Simulation summary

DFT (r2SCAN) predicts that Ni8Rh intermetallic [No. 139] has a total magnetic moment per atom of 0.8 μ_B/atom.
WC gives Pd2CuSn4 intermetallic [No. 166] ((11-20) plane strained biaxially by +2%) a calculated band-gap energy of 0.0 eV.
DFT (r2SCAN) gives AcFN [No. 12] an electron density-of-states effective mass of 1.6 m0, an effective density of states in the conduction band at 300 K of 5e+19 cm^-3, an E_CB2 − E_CB1 of 1.95 eV, a hole effective mass of 1.1 m0, a density of states effective mass of holes of 2.4 m0 and a hole effective density of states (Nv) at 300 K of 9.4e+19 cm^-3.
Experiment gives BaO (Fm-3m) a = 5.523 Å (face-centred cubic). DFT-PBEsol predicts that rock-salt BaO has a lattice parameter along the a axis of 5.490 Å.
DFT-PBEsol predicts that NiAgSn6 intermetallic [No. 148] has a cell volume per atom of 24 Å³/atom.
Experiment gives unstrained MoP (P-6m2) a highest zone-centre phonon of 409 cm⁻¹ (single crystal, Raman at room temperature). HISS predicts that hexagonal MoP ((11-20) plane strained biaxially by +2%) (remark: without LO-TO splitting) has a maximum zone-center phonon frequency (no LO-TO splitting) of 420 1/cm.
PET-OMAD-S (machine-learned potential) predicts that ZrZnAg2 intermetallic [No. 119] has a second-order elastic constant C44 of 56.25 GPa, a Poisson's ratio from the Hill-averaged bulk and shear moduli of 0.380, a v_L (polycrystal) of 4.135 km/s, a polycrystalline transverse sound velocity of 1.818 km/s and a Debye temperature from elastic wave velocities of 237.5 K.
MACE-MPA-0 (machine-learned potential) predicts that ScVCr2O6 (scandium vanadium chromium oxide) [No. 146] (remark: not the ground state) has a softest optical mode frequency at q = 0 (negative if unstable) of 216.1 1/cm.
r2SCAN+DMFT at 600 K with a fixed double counting gives Fe3Si [Pm-3m] a relative change in resistivity for a tenfold reduction in the assumed scattering rate of 11 % and an electronic thermal conductivity at 600 K from DMFT of 15.3 W m-1 K-1.
DFT (r2SCAN) gives ZrPd5Ga2 intermetallic [No. 139] an electric field gradient V_zz at Zr of -1.14 ×10²¹ V/m², a (V_xx − V_yy)/V_zz at the Zr site of 0.00, a Zr NQCC (absolute value) of 4.84 MHz, a maximum zirconium nuclear quadrupole resonance (NQR) frequency of 1.45 MHz, an electric field gradient V_zz at Ga of -3.36 ×10²¹ V/m² and a (V_xx − V_yy)/V_zz at the Ga site of 0.00.
DFT (r2SCAN) gives AgBi2S3F [P21/m] a m*_h,b of 0.46 m0, a hole effective mass along a of 0.57 m0 and an out-of-plane hole effective mass (⊥ ab) of 2.7 m0.
DFT (r2SCAN) predicts that a random alloy of CuAl0.625Ga0.375S2 [I-42d] has a mixing enthalpy of 0.7 meV atom⁻¹, a symmetric Margules parameter W of 0.011 eV per shared site, a crystallographic density D_x of 3.84 g/cm3 and an excess volume relative to Vegard's law of 0.0 %.
r2SCAN+rVV10 predicts that C10H18O6 [P21/c] has an average Bader charge of C of 0.31 e, an average Bader charge of H of 0.23 e and an average Bader charge of O of -1.20 e.
r2SCAN + spin-orbit coupling predicts that chalcopyrite In0.5Ga0.5Sb (remark: The undoped crystal's own electrons and holes change the coefficient by 10 μV/K or more up to 10¹⁸ per cm³ at 300 K, up to 10¹⁹ at 600 K and up to 10¹⁹ at 900 K, and the second set's often at heavier doping and lower temperature too. Those values, of which some even have their sign reversed, hang on the gap, and on giving electrons and holes the same relaxation time. r2SCAN usually makes a gap too narrow. HSE06 gives these bands a gap of 0.39 eV) has an a-axis electrical conductivity per relaxation time σ/τ of the undoped material at 300 K of 0.16 ×10¹⁸ per Ω m s, an a-axis electrical conductivity per relaxation time σ/τ of the undoped material at 600 K of 0.59 ×10¹⁸ per Ω m s, an a-axis electrical conductivity per relaxation time σ/τ of the undoped material at 900 K of 1.3 ×10¹⁸ per Ω m s, a σ_c/τ (undoped, 300 K) of 0.16 ×10¹⁸ per Ω m s, a σ_c/τ (undoped, 600 K) of 0.59 ×10¹⁸ per Ω m s and a σ_c/τ (undoped, 900 K) of 1.3 ×10¹⁸ per Ω m s.
r2SCAN + spin-orbit coupling gives free holes in BBr2KO3Zn2 [No. 155] a (PF/τ)_max (300 K) of 11 ×10¹⁰ W/(m K² s), a (PF/τ)_max (600 K) of 16 ×10¹⁰ W/(m K² s) and a (PF/τ)_max (900 K) of 16 ×10¹⁰ W/(m K² s).
DFT (r2SCAN) predicts that TiGeO4 [P21/c] has a shear modulus of 131 GPa and a Young's modulus of 333 GPa.
DFT (r2SCAN) gives Mg5In8Sn [I-4] a volume-normalised absorption cross-section of a small spherical particle in water over 400–700 nm of 7.3 μm²/μm³ and a volume-normalised absorption cross-section of a small spherical particle in water over 700–1350 nm of 1.9 μm²/μm³.
a Pourbaix diagram (r2SCAN, with tabulated energies of ions and oxides) predicts that Sc5Se4Si [No. 87] (pH: 7) has a thermodynamic driving force for aqueous decomposition at pH 7 and a potential of 1.23 V of 5.31 eV/atom, a proportion of atoms other than O and H forming aqueous or gaseous species at 1.23 V and pH 7 of 40 % and a Pilling–Bedworth ratio for the O-containing solids formed at pH 7 and 1.23 V of 0.9.
DFT (r2SCAN) predicts that AgMnCr4Se8 (silver manganese chromium selenide) [No. 216] has an average phonon frequency of the Ag atoms of 99 1/cm, an average phonon frequency of the Mn atoms of 169 1/cm, an average phonon frequency of the Cr atoms of 207 1/cm and an average phonon frequency of the Se atoms of 152 1/cm.
r2SCAN+U predicts that CFKMnO3 [No. 188] has an effective mass of electrons of 0.59 m0.
r2SCAN+rVV10 with HSE06 band edges gives a tetragonal BiOF(001)/cubic GaP(110) heterostructure a hole barrier from the film into the substrate of -3.02 eV and an electron barrier from the substrate into the film of -1.03 eV.
r2SCAN+rVV10 predicts that F4GaH [No. 15] has a hull distance of 64 meV atom⁻¹, a cohesive energy of 3.94 eV/atom and a crystallographic density D_x of 3.97 g/cm3.
DFT (r2SCAN) predicts that Sr2Ag3Zn4Sn [P-4m2] has a cell volume per atom of 22 Å³/atom.
r2SCAN+U predicts that Cs2UCl7 (cesium uranium chloride) [No. 15] has a width of the fully spin-polarized energy window below the VBM of 0.03 eV and a conduction band edge splitting ΔE_c between spin channels of 0.56 eV.